{"compound": "CuScS2", "space_group": "P3m1, no. 156", "system": "temperature: 300", "method": "self-consistent phonons (a learned potential corrected by r2SCAN, on DFT's structure as the potential relaxed it when warm)", "lowest static phonon frequency in the supercell at 300 K (SCPH, r2SCAN-corrected potential) [cm⁻¹]": 47, "SCPH static frequency of the lowest cell-doubling phonon at 300 K with an r2SCAN-corrected MLIP [cm⁻¹]": 47, "static frequency of the lowest-lying zone-centre optic mode at 300 K by SCPH with an interatomic potential corrected to the r2SCAN level [cm⁻¹]": 91, "SCPH static frequency of the lowest Γ-point optical mode (if polar) at 300 K with an r2SCAN-corrected MLIP [cm⁻¹]": 91, "anharmonicity measure σ including zero-point motion at 300 K from SCPH with an r2SCAN-corrected potential": 0.30, "equilibrium volume at 300 K (SCPH, r2SCAN-corrected MLIP) [Å^3/atom]": 18.36, "measured": "volume 18.40 Å³/atom (diffraction)"}